{"compound": "K8As2Te", "space_group": "Immm", "method": "r2SCAN+rVV10 shifted to the HSE06 gap", "theoretical absorption onset energy minus bandgap [eV]": 0.20, "optical absorption edge at 10 μm⁻¹ (direct transitions only) [eV]": 2.14, "coefficient of direct absorption for 589 nm light [per μm]": 9.4, "ideal solar cell efficiency η (thickness L = 0.5 μm, direct absorption) [%]": 28.2}
{"compound": "Zn4(P2S6)3", "space_group": "C2/m", "system": "As substitutional on S (As_{S}), Wyckoff 4i, at 0.4 0 0.12 in direct coordinates", "method": "r2SCAN+rVV10 with HSE06 band edges", "zero-phonon transition energy for hole capture by the q = -1 defect [eV]": 1.80, "ΔE_b (classical, nonradiative hole capture, q = -1) [eV]": 0.18}
{"compound": "TiSi4C5", "space_group": "I-4", "system": "under biaxial strain of +1.2% in the (001) plane", "method": "DFT-r2SCAN", "energy difference ΔE with respect to the unstrained lattice [meV per atom]": 3.357, "average in-plane stress (σ_xx + σ_yy)/2 (tensile > 0) [GPa]": 4.062}
{"compound": "YMgNi2", "space_group": "Amm2", "method": "DFT-r2SCAN", "absorptive part of the interband relative permittivity at 3 eV": 14, "absorptive part of the interband relative permittivity at 5 eV": 3.8}
{"compound": "InAl2SbAs2", "space_group": "P3m1", "method": "DFT-r2SCAN", "c13 [GPa]": 32.46, "c33 [GPa]": 123.5, "c44 [GPa]": 30.52, "Hill-averaged Poisson ratio": 0.265, "Vickers hardness predicted by an empirical model [GPa]": 5.201, "polycrystalline longitudinal sound velocity [km/s]": 4.874}
{"compound": "Sb in place of Si at the interface of C54-TiSi2(111) on Si(001)", "system": "1.12×10¹⁴ per cm²", "method": "DFT-r2SCAN", "remark": "an idealized interface; this method failed its lab check", "electron injection barrier at the contact [eV]": 0.34, "Schottky barrier height for holes [eV]": 0.44}
{"compound": "Cr7Ge", "space_group": "R-3m", "method": "DFT-r2SCAN", "magnetization M [μ_B/atom]": 0.25}
{"compound": "N (elemental nitrogen)", "space_group": "R-3c", "system": "pressurized to 0.5 GPa", "method": "evGW0@r2SCAN", "remark": "doubtful: the pseudopotential, basis or grid may have caused an error", "theoretical electronic band gap [eV]": 13.95, "expt.": "N2 (Pa-3): optical gap 8.5 eV (film, 6 K, VUV absorption)"}
{"compound": "YPt5Ge", "space_group": "P4/mmm", "method": "DFT-r2SCAN", "absorption cross section per particle volume (C_abs/V) for a small sphere immersed in water, 400 to 700 nm [μm²/μm³]": 9.5, "absorption cross section per particle volume (C_abs/V) for a small sphere immersed in water, 700 to 1350 nm [μm²/μm³]": 3.4}
{"compound": "GeOSe", "space_group": "C2", "method": "DFT-HSE06", "theoretical band gap energy E_g of the free-standing monolayer [eV]": 3.60}
{"compound": "amorphous Al0.6P0.4O1.9 on GaN", "method": "dielectric-dependent PBE0", "remark": "a learned potential made the glass", "theoretical band-gap energy of the gate insulator [eV]": 8.62}
{"compound": "CaCl2-type platinum(IV) oxide", "method": "r2SCAN+SOC", "remark": "The undoped crystal's own electrons and holes change the coefficient by 10 μV/K or more up to 10¹⁸ per cm³ at 600 K and up to 10²⁰ at 900 K, and the second set's often at heavier doping and lower temperature too. Those values, of which some even have their sign reversed, hang on the gap, and on giving electrons and holes the same relaxation time. r2SCAN usually makes a gap too narrow. HSE06 gives these bands a gap of 2.04 eV", "undoped Seebeck coefficient α at 600 K (scattering rate ∝ DOS) [μV K⁻¹]": -120, "undoped Seebeck coefficient α at 900 K (scattering rate ∝ DOS) [μV K⁻¹]": -234}